Computed values

[r²SCAN] Sc6MoO12 [R-3, no. 148]: elastic constant C33 = 323.1 GPa, elastic constant C44 = 97.78 GPa, Poisson's ratio (Hill average) = 0.306, longitudinal speed of sound in a polycrystal = 8.137 km/s, transverse speed of sound in a polycrystal = 4.304 km/s, elastic Debye temperature = 638.3 K
[HSEsol] TiOCl [Pmmn]: elastic constant C33 = 4.1 GPa, elastic constant C44 = 1.8 GPa, elastic constant C66 = 51.4 GPa
[RPBE] CaSnSiO5 [C2/c]: elastic constant C33 = 180 GPa, elastic constant C44 = 41.0 GPa, elastic constant C66 = 46.3 GPa
[B3LYP] B1 barium sulfide: elastic constant C33 = 85.5 GPa, elastic constant C44 = 20.3 GPa, elastic constant C66 = 20.3 GPa
[GGA-PBEsol] La4Zn2O [I4/mmm, no. 139]: elastic constant C33 = 98.08 GPa, elastic constant C44 = 10.54 GPa, Poisson's ratio (Hill average) = 0.346, longitudinal speed of sound in a polycrystal = 3.679 km/s, transverse speed of sound in a polycrystal = 1.785 km/s, elastic Debye temperature = 202.1 K
[HSE] BaPtZn [P63/mmc]: elastic constant C33 = 61.65 GPa, elastic constant C44 = 25.32 GPa, Poisson's ratio (Hill average) = 0.317, longitudinal speed of sound in a polycrystal = 3.155 km/s, transverse speed of sound in a polycrystal = 1.635 km/s, elastic Debye temperature = 182.9 K
[r²SCAN] HfNbCu [P4/nmm, no. 129]: elastic constant C33 = 236.1 GPa, elastic constant C44 = 57.06 GPa, Poisson's ratio (Hill average) = 0.322, longitudinal speed of sound in a polycrystal = 4.546 km/s, transverse speed of sound in a polycrystal = 2.330 km/s, elastic Debye temperature = 301.4 K
[r²SCAN] YScCTe [P63mc]: elastic constant C33 = 193.4 GPa, elastic constant C44 = 70.63 GPa, Poisson's ratio (Hill average) = 0.245, longitudinal speed of sound in a polycrystal = 5.638 km/s, transverse speed of sound in a polycrystal = 3.274 km/s, elastic Debye temperature = 396.2 K
[r2SCAN0] hexagonal close-packed osmium: elastic constant C33 = 996 GPa, elastic constant C44 = 318 GPa, elastic constant C66 = 319 GPa; vs experiment: C33 819.9 GPa (single crystal, 300 K), C44 270 GPa (single crystal), C66 268 GPa (single crystal)
[GGA-PBEsol] TiTaAl [P63/mmc, no. 194]: elastic constant C33 = 340.0 GPa, elastic constant C44 = 73.70 GPa, Poisson's ratio (Hill average) = 0.257, longitudinal speed of sound in a polycrystal = 5.643 km/s, transverse speed of sound in a polycrystal = 3.226 km/s, elastic Debye temperature = 421.2 K
[PBE+D3] zinc-blende InP [F-43m]: elastic constant C33 = 91.7 GPa, elastic constant C44 = 42.3 GPa, elastic constant C66 = 42.3 GPa; vs experiment: C44 45.6 GPa (zincblende, 300 K)
[r2SCAN+D4] monoclinic indium tantalate: elastic constant C33 = 316 GPa, elastic constant C44 = 79.8 GPa, elastic constant C66 = 77.2 GPa
[optB86b-vdW] C15 NbCr2: elastic constant C33 = 307 GPa, elastic constant C44 = 65.7 GPa, elastic constant C66 = 65.7 GPa
[HSEsol] corundum-type chromia: elastic constant C33 = 385 GPa, elastic constant C44 = 170 GPa, elastic constant C66 = 115 GPa; vs experiment: C33 362 GPa (eskolaite, 298 K), C44 159 GPa (eskolaite, 298 K)
[r²SCAN] Ba3Ti2O6 [I4/mmm, no. 139]: elastic constant C33 = 141.5 GPa, elastic constant C44 = 45.25 GPa, Poisson's ratio (Hill average) = 0.266, longitudinal speed of sound in a polycrystal = 5.651 km/s, transverse speed of sound in a polycrystal = 3.191 km/s, elastic Debye temperature = 422.0 K
[GGA-PBEsol] Cs2HgGeSe4 [I-42m, no. 121]: elastic constant C33 = 72.84 GPa, elastic constant C44 = 5.51 GPa, highest zone-centre vibration of the computed cell = 263.1 cm⁻¹, Poisson's ratio (Hill average) = 0.316, longitudinal speed of sound in a polycrystal = 2.405 km/s, transverse speed of sound in a polycrystal = 1.249 km/s
[r²SCAN] Nb3C2 [P4/mbm, no. 127]: elastic constant C33 = 445.8 GPa, elastic constant C44 = 129.8 GPa, Poisson's ratio (Hill average) = 0.273, longitudinal speed of sound in a polycrystal = 7.434 km/s, transverse speed of sound in a polycrystal = 4.156 km/s, elastic Debye temperature = 599.5 K
[revPBE+D3] Be2C (beryllium carbide) [Fm-3m, no. 225]: elastic constant C33 = 622 GPa, elastic constant C44 = 247 GPa, elastic constant C66 = 247 GPa
[GGA-PBEsol] LuZr2N3 [P-3m1]: elastic constant C33 = 434.0 GPa, elastic constant C44 = 186.5 GPa, Poisson's ratio (Hill average) = 0.221, longitudinal speed of sound in a polycrystal = 7.112 km/s, transverse speed of sound in a polycrystal = 4.255 km/s, elastic Debye temperature = 610.4 K
[RPBE] rock-salt AgCl [Fm-3m]: elastic constant C33 = 31.8 GPa, elastic constant C44 = 7.2 GPa, elastic constant C66 = 7.2 GPa; vs experiment: C44 6.25 GPa (NaCl structure, single crystal, 298 K)
[GGA-PBEsol] TiNiCuAl [P63mc, no. 186]: elastic constant C33 = 298.3 GPa, elastic constant C44 = 58.61 GPa, Poisson's ratio (Hill average) = 0.292, longitudinal speed of sound in a polycrystal = 6.490 km/s, transverse speed of sound in a polycrystal = 3.519 km/s, elastic Debye temperature = 493.5 K
[r²SCAN] AlNiO3 [R3c, no. 161]: elastic constant C33 = 413.4 GPa, elastic constant C44 = 107.7 GPa, largest spin moment on one atom = 0.924 μB, Poisson's ratio (Hill average) = 0.297, longitudinal speed of sound in a polycrystal = 8.836 km/s, transverse speed of sound in a polycrystal = 4.748 km/s
[SCAN] Mg2Pb (magnesium plumbide) [Fm-3m, no. 225]: elastic constant C33 = 76.1 GPa, elastic constant C44 = 32.4 GPa, elastic constant C66 = 32.4 GPa; vs experiment: C44 30.9 GPa
[revTPSS] zinc-blende aluminum phosphide [F-43m, no. 216]: elastic constant C33 = 129 GPa, elastic constant C44 = 61.8 GPa, elastic constant C66 = 61.8 GPa